Computed values

* MnPSe3 [R-3]: DFT-r2SCAN Neel temperature 98 K, Curie Weiss temperature -187 K, magnon bandwidth 16 meV, fastest magnon speed 9.6 km/s, slowest magnon speed 1.9 km/s [observed: Néel temperature 74 K (by neutron scattering), Curie-Weiss temperature -146 K (fitted from 280 to 400 K, from the magnetic susceptibility, on a powder), highest magnon energy 8.5 meV (at 15 K, by inelastic neutron scattering, on a powder)]
* Cu2O(SeO4) [C2/c]: r²SCAN+U Neel temperature 45 K, mean field temperature 67 K, Curie Weiss temperature -28 K, magnon bandwidth 45 meV, fastest magnon speed 11 km/s, slowest magnon speed 3.9 km/s
* perovskite ScVO3: r²SCAN+U Neel temperature 83 K, mean field temperature 131 K, Curie Weiss temperature 123 K, magnon bandwidth 55 meV, fastest magnon speed 2.8 km/s, slowest magnon speed 0.64 km/s
* Rb3NaV2Cl9 [C2/m]: r²SCAN+U+rVV10 Neel temperature 31 K, mean field temperature 109 K, Curie Weiss temperature 62 K, magnon bandwidth 58 meV
* RbV2MoO8 [P-1]: r²SCAN+U Neel temperature 20 K, mean field temperature 50 K, Curie Weiss temperature -5.8 K, magnon bandwidth 37 meV, fastest magnon speed 14 km/s
* MgVBr4 [P2/m]: r²SCAN+U+rVV10 Neel temperature 12 K, mean field temperature 33 K, Curie Weiss temperature -38 K, magnon bandwidth 5.7 meV, fastest magnon speed 3.2 km/s, slowest magnon speed 0.83 km/s
* BaLaBiCuO5 [P4mm]: DFT-r2SCAN Neel temperature 158 K, mean field temperature 320 K, Curie Weiss temperature -237 K, magnon bandwidth 308 meV, fastest magnon speed 120 km/s
* AgZrGe2O7 [C2]: DFT-r2SCAN Neel temperature 14 K, mean field temperature 23 K, Curie Weiss temperature -29 K
* ScIr2O6 [P-31m]: DFT-r2SCAN Neel temperature 214 K, mean field temperature 511 K, Curie Weiss temperature 395 K, magnon bandwidth 459 meV, fastest magnon speed 16 km/s, slowest magnon speed 11 km/s
* α-Sr2VO4: r²SCAN+U Neel temperature 84 K, mean field temperature 226 K, Curie Weiss temperature -281 K, magnon bandwidth 114 meV, fastest magnon speed 47 km/s [observed: Néel temperature 8 K (K2NiF4 type, powder, muon spin rotation), Curie-Weiss temperature 47 K (tetragonal, polycrystal, Curie-Weiss fit above 100 K, SQUID magnetometry)]